DFT results

Ca5MgZn (P4/mmm) | r2SCAN | Mg atomic magnetic moment μ(Mg): 0.08 μB | Zn atomic magnetic moment μ(Zn): 0.25 μB
NaNbO3 (#36) | r2SCANh | magnetization M: 0.00 μ_B/atom
Pb2MnO4 (P-421c) | HSE06+D3 (remark: in its own antiferromagnetic order) | magnetization M: 0.00 μ_B/atom
Tl2UO6(10-10) slab (#150) | r2SCAN | specific surface energy: 0.68 J/m2
Ba3TiO5 (I4/mcm), holes | r2SCAN + SOC | S at carrier concentration 1e+18 cm⁻³ and T = 900 K: 823 μV K⁻¹ | S at carrier concentration 1e+19 cm⁻³ and T = 900 K: 624 μV K⁻¹ | S at carrier concentration 1e+20 cm⁻³ and T = 900 K: 426 μV K⁻¹ | S at carrier concentration 1e+21 cm⁻³ and T = 900 K: 225 μV K⁻¹
MgSSe (75% Se)/ZnCdSe (56.25% Zn) heterojunction on InP(110) | HSE06 + SOC | ΔEc (Zn0.5625Cd0.4375Se relative to MgS0.25Se0.75): -0.919 eV | ΔEv (MgS0.25Se0.75 relative to Zn0.5625Cd0.4375Se): -0.936 eV | calculated energy gap of MgS0.25Se0.75: 3.614 eV | calculated energy gap of Zn0.5625Cd0.4375Se: 1.759 eV
PdO2 (P42/mnm) | r2SCAN | theoretical density: 7.16 g/cm³ | energy relative to competing phases: 48 meV per atom | E_coh: 3.65 eV atom⁻¹ | total density of states (TDOS) at EF: 0.63 per eV per atom [measured: density 7.44 g/cm³ (rutile, powder, pycnometric)]
Lu2Ti2O7 (C2/m) | r2SCAN | average frequency weighted by the Lu partial VDOS: 136 cm^-1 | average frequency weighted by the Ti partial VDOS: 369 cm^-1 | average frequency weighted by the O partial VDOS: 425 cm^-1
NiO (#166), -2.25% uniaxial strain along [11-20] | rigid-ion Morse (force field) | volume per atom: 9.1 A^3/atom [measured: unstrained NiO (Fm-3m): volume 9.12 Å³/atom (diffraction)]
Ag2BeSnS4 (I-4) | r2SCAN (remark: signs depend on the cell's orientation) | r41 Pockels coefficient: -4.19 pm/V | r63 Pockels coefficient: -3.75 pm/V | r13 Pockels coefficient: -3.21 pm/V | r51 Pockels coefficient: -2.95 pm/V
YFe6Ge6 (#191) | r2SCAN | B0: 128 GPa
melt-quenched amorphous 65.3In2O3·34.7SiO2 | r2SCAN (remark: a learned potential made the glass) | zero-frequency dielectric constant: 13.847
WO2F2 (#63) | HSE06 | high-frequency dielectric constant: 3.50 | refractive index n: 1.87 | double refraction: 0.373 | R (below Eg): 0.092 | electronic polarizability: 6.75 Å³ per formula unit
MoP2O7 (#4) | r2SCAN+U | second-order elastic constant C11: 152 GPa | second-order elastic constant C12: 46.3 GPa | second-order elastic constant C13: 48.8 GPa | second-order elastic constant C22: 109 GPa | second-order elastic constant C23: 73.6 GPa | second-order elastic constant C33: 94.5 GPa
HfSn3S4Te4 (#5) | MACE-MPA-0 (machine-learned potential) (remark: without LO-TO splitting) | highest optical phonon frequency at Γ: 296 cm^-1
CaCN2(01-12) covered by FePt(100) | r2SCAN+rVV10 with HSE06 band edges (remark: this method failed a lab check: a barrier's change between two metals on one substrate) | electron injection barrier: 2.25 eV | hole injection barrier: 2.60 eV
CdGe2Br6 (C2/m) | r2SCAN+rVV10+SOC | directionally averaged hole effective mass (harmonic mean): 1.468 m_0
Hf2Ge (#140), +1% uniaxial strain along [110], other dimensions held | PBEsol | lowest zone-centre optic mode frequency (negative when imaginary): 92.00 cm^-1
Pd12Sn3Sb (#123) | r2SCAN | bare intraband plasma frequency ħω_p: 2.62 eV | minimum unscreened ħω_p over polarizations: 2.17 eV | lowest plasmon energy: 21.23 eV | plasmonic figure of merit −ε′/ε″ at 633 nm: 0.25 | percentage of solar radiation absorbed by an opaque slab: 36 % | luminous transmittance of a 10 nm thick film: 16 %
K2Zn3RuF12 (R-3m) | r2SCAN | magnetization M: 0.11 μ_B/atom
melt-quenched amorphous 38.9Al2O3·52.8TiO2·8.3SiO2 | r2SCAN (remark: a learned potential made the glass) | zero-frequency dielectric constant: 13.701
BaNiSc2S4 (#63) | HSE06 | calculated minimum direct energy gap: 0.77 eV | calculated band gap including spin-orbit coupling: 0.66 eV | calculated smallest direct gap including spin–orbit coupling (SOC): 0.75 eV
Sr2CuAgN (P4/mmm) | r2SCAN | number of 3d electrons per copper atom in filled states: 9.5 | mean energy of the filled copper 3d states measured from the Fermi level: -3.47 eV | number of 4d electrons per silver atom in filled states: 9.9 | mean energy of the filled silver 4d states measured from the Fermi level: -5.37 eV | number of 2p electrons per nitrogen atom in filled states: 4.7 | mean energy of the filled nitrogen 2p states measured from the Fermi level: -3.21 eV
cubic antiperovskite K3AuO | HSE06 + SOC | Seebeck coefficient α at 900 K without doping: -540 μV K⁻¹
GaTaMo2Te3 (#11) | HSE06 | calculated minimum direct energy gap: 0.32 eV
LiAlB14 (#74) | r2SCAN + SOC | a-axis electrical conductivity per relaxation time σ/τ of the undoped material at 900 K: 0.0014 ×10¹⁸ per Ω m s | intrinsic electrical conductivity in the b direction divided by the relaxation time at 900 K: 0.0013 ×10¹⁸ per Ω m s | undoped electrical conductivity over relaxation time along the c axis at 900 K: 0.00066 ×10¹⁸ per Ω m s
Ni15VSi8O32 (#8) | r2SCAN+U | magnetization M: 0.27 μ_B/atom
GaGeS (R-3m) | r2SCAN+rVV10 | E above hull: 50 meV per atom | E_coh: 3.86 eV atom⁻¹ | theoretical density: 4.36 g/cm³
Y10O9(O2)6 (#2) | HSE06 | calculated band gap Eg: 5.30 eV
VRh6Ge (#123) | r2SCAN | Ge quadrupolar coupling magnitude: 2.02 MHz | highest nuclear quadrupole resonance frequency of germanium: 0.336 MHz
YbNi2P2 (#139) | r2SCAN | B0: 143 GPa
FeInAlF6 (#5) | HSE06 | calculated band gap Eg: 3.97 eV